We ran Boltzmann equation in the hybrid HSE06 on magnesium gallium telluride (Mg$_2$Ga$_2$Te$_5$) (C2) (temperature: 300, grain: 50) and found that its average lattice thermal conductivity at 300 K from the Boltzmann transport equation (HSE06) is 3.83 W m-1 K-1, its smallest principal value of the HSE06 BTE lattice thermal conductivity tensor at 300 K is 2.86 W m-1 K-1, its max/min LTC anisotropy at 300 K (DFT-HSE06 + BTE) is 1.76, its mean relative phonon linewidth at 300 K (BTE, HSE06) is 1.03 %, its HSE06 BTE fraction of phonon thermal conductivity arising from intermode tunneling at 300 K is 1.45 % and its κ$_l$,avg (HSE06, T = 300 K, grain size 50 nm) is 1.6 W m-1 K-1.

We ran r2SCAN on silver bismuth oxide (Ag$_5$BiO$_5$) (C2/m) (-0.8% biaxial strain in the (001) plane) and found that its longest center-to-vertex distance in the O coordination polyhedron is 2.396 Å and its lattice strain perpendicular to the (001) planes is 1.049 %.

When the (100) surface of KNa2FeO3 (Pnma) (ending in half a plane of Na4O2 over KFeO, from the bulk band edges) is calculated with r2SCAN+U, the surface IP is 3.31 eV.

We ran r2SCAN+rVV10 on cubic Cs$_2$TeBr$_6$(111)/tetragonal TeO$_2$(110) and found that its work of separation (WoS) is 0.247 J/m^2, its shortest interatomic distance across the interface is 2.83 Å and its interface dipole is 0.332 eV.

We ran r2SCAN on Ge$_2$O$_7$Pb$_2$Rb$_2$ (P-3m1) and found that its average volume per atom is 18.6 Å^3/atom.

When CuGeInSeTe$_3$ (P1) is calculated with r2SCAN, the mass density is 5.681 g/cm³, the mean nearest-neighbor separation is 2.537 Å, the a-axis length is 5.876 Å, the cell parameter along the b axis is 5.917 Å, the c lattice constant is 7.245 Å and the ⟨d⟩ from the Ge site to its 4 NNs is 2.574 Å.

We ran r2SCAN+rVV10 shifted to the HSE06 gap on ErOCl (R-3m) and found that its refractive index for 589 nm light polarised normal to the c axis is 1.88 and its refractive index n$_c$ at 589 nm is 1.86.

We ran HSE06 on double perovskite barium lutetium tantalate (no spin) and found that its average volume per atom is 14.7 Å^3/atom.

We ran r2SCAN on Ca2AgGaF8 (Cmmm) and found that its Ag 4d PDOS per atom integrated over occupied states is 9.9, its band center ε_4d − E$_{VBM}$ of occupied Ag states is -1.16 eV, its Ga 4s PDOS per atom integrated over occupied states is 0.4, its band center ε_4s − E$_{VBM}$ of occupied Ga states is -7.82 eV, its Ga 4p PDOS per atom integrated over occupied states is 0.5 and its band center ε_4p − E$_{VBM}$ of occupied Ga states is -5.96 eV.

When aluminum hafnium nitride (Al$_2$HfN$_3$) (P6$_3$mc) is calculated with r2SCAN, the total magnetic moment per atom is 0.00 Bohr magnetons per atom.

When As$_2$Ga$_4$NSb (I-42m) (at 1.5 GPa) is calculated with r2SCAN, the lowest optical phonon frequency at Γ (imaginary shown as negative) is 84.30 cm^-1.

When Ag2ScF5 (Pnma) is calculated with r2SCAN shifted to the HSE06 gap, the refractive index n$_a$ at 589 nm is 1.70, the index of refraction along b at a wavelength of 589 nm is 1.70 and the refractive index n$_c$ at 589 nm is 1.71.

When lanthanum tin telluride (La$_5$SnTe$_4$) (I4/m) is calculated with r2SCAN+rVV10, the single-crystal elastic constant C11 is 127 GPa, the single-crystal elastic constant C12 is 31.5 GPa, the single-crystal elastic constant C13 is 13.2 GPa, the single-crystal elastic constant C33 is 151 GPa, the single-crystal elastic constant C44 is 15.8 GPa and the single-crystal elastic constant C66 is 33.2 GPa.

We ran r2SCAN+rVV10 on C$_4$H$_2$KN$_3$O (P2$_1$/c) and found that its dE_g/dP is -45.1 meV/GPa, its calculated ∂E$_g$/∂(ln V) is 0.89 eV, its calculated volume deformation potential of the minimum direct band gap is 0.85 eV and its bulk modulus B is 19.6 GPa.

We ran r2SCAN on the Nb-Al compound NbAl$_{10}$ (Fd-3m) and found that its Nb-site V$_{zz}$ is -5.90 ×10²¹ V/m², its electric field gradient asymmetry η at the niobium nucleus is 0.00, its magnitude of C$_Q$(Nb) is 45.7 MHz and its position of the highest-frequency peak in the niobium NQR spectrum is 7.61 MHz.

We ran r2SCAN on the F–N complex ($\mathrm{F_{O}}$–$\mathrm{N_{O}}$) in zircon-type hafnium silicate (remark: F_O–N_O(+5) may not be converged; the host may rearrange around F_O–N_O(+5)) and found that its binding energy E$_b$ for ($\mathrm{F_{O}}$–$\mathrm{N_{O}}$)$^{5+}$ formed from $\mathrm{F_{O}}^{+}$ + $\mathrm{N_{O}}^{4+}$ (positive if bound) is -1.41 eV.

We ran r2SCAN+rVV10 on barium hydroxide iodide (Pnma) and found that its energy above the convex hull is 0.0 meV per atom, its cohesive energy of the solid is 4.31 eV atom⁻¹, its mass density is 4.75 g/cm³ and its heat of formation with spin-orbit effects included is -2.089 eV atom⁻¹.

When AsK$_3$S$_{11}$Ta$_2$ (Cc) (on the r2SCAN structure) is calculated with r2SCANh, the calculated energy band gap is 2.73 eV. As measured, it has an optical gap of 2.21 eV (powder, electronic absorption spectroscopy).

We ran HSE06 on Eu2GaO3F (P4/nmm) and found that its calculated lowest direct bandgap is 1.42 eV.

We ran r2SCAN+rVV10 on NaInTaCl6 (P-31c) and found that its Ta-site μ$_{spin}$ magnitude (incl. SOC) is 0.54 μB and its total m$_s$ (with SOC) is 0.98 μB per formula unit.

When lanthanum nickel boride (La$_4$NiB$_{14}$) (P4/mnc) is calculated with r2SCAN, the Drude plasma energy ħΩ_p is 2.05 eV, the RMS Fermi velocity is 3.50 ×10⁵ m/s, the figure of merit ρ$_{0λ}$ is 43.9 ×10⁻¹⁶ Ω m², the min. plasma freq. is 1.87 eV, the ħω_p (max) is 2.38 eV and the electrical resistivity times electron mean free path (ρ·λ) for transport along the best axis is 34.3 ×10⁻¹⁶ Ω m².

When antiperovskite GeOSr$_3$ (Pnma) is calculated with r2SCAN, the calculated Kane parameter E$_p$ for the transition across the lowest direct bandgap is 2.45 eV.

When a randomly mixed alloy of Zr$_{0.367}$Ti$_{0.633}$S$_3$ (P2$_1$/m) is calculated with r2SCAN+rVV10, the average volume per atom is 19.5 Å^3/atom.

When lanthanum iridium oxide (La$_6$IrO$_{12}$) (R-3) (+3% biaxial strain in the (0001) plane) is calculated with revPBE0, the total magnetic moment per atom is 0.16 Bohr magnetons per atom.

We ran r2SCAN on open-framework silicon (Si24) and found that its phonon free energy at 50 K is 62 meV per atom, its phonon free energy at 100 K is 61 meV per atom, its phonon free energy at 200 K is 52 meV per atom, its phonon free energy at 298 K is 37 meV per atom, its phonon free energy at 600 K is -49 meV per atom and its phonon free energy at 1000 K is -219 meV per atom.

We ran r2SCAN+rVV10 on C$_{16}$H$_{12}$N$_2$O$_8$Zn (Fdd2) and found that its single-crystal elastic constant C11 is 23.1 GPa, its single-crystal elastic constant C12 is 15.4 GPa, its single-crystal elastic constant C13 is 10.1 GPa, its single-crystal elastic constant C22 is 90.4 GPa, its single-crystal elastic constant C23 is 26.9 GPa and its single-crystal elastic constant C33 is 46.0 GPa.

When Y3Te4 (I4/mmm) is calculated with r2SCAN+rVV10, the average QTAIM atomic volume of Y is 16.6 Å^3 and the average QTAIM atomic volume of Te is 44.2 Å^3.

When Li4Ca3Ge2N6 (C2/m) is calculated with HSE06, the calculated energy band gap is 3.93 eV.

When the Pd-Pt-Bi compound Pd$_{15}$PtBi$_4$ (P4/mmm) is calculated with r2SCAN, the density of states at the Fermi energy is 0.37 per eV per atom.

When TbScO3 (Pnma) (on the r2SCAN structure) is calculated with G0W0@HSE06 (remark: 4f levels left out), the calculated lowest direct bandgap is 7.64 eV. In experiments on TbScO3 (Pnma), the optical gap is 5.61 eV (extrapolated as a direct edge, at an unstated temperature, by spectroscopic ellipsometry, on a film).

We ran r2SCAN+D3(BJ) on hafnium tin selenide (HfSn$_2$Se$_6$) (R-3) (+1.2% uniaxial strain along [11-20]) and found that its lowest optical phonon frequency at Γ (imaginary shown as negative) is 28.03 cm^-1.

When potassium magnesium carbonate (R-3m) is calculated with r2SCAN, the energy above the convex hull is 0.0 meV per atom, the cohesive energy of the solid is 5.30 eV atom⁻¹ and the mass density is 2.80 g/cm³. In experiments on it, the density is 2.671 g/cm³ (single crystal).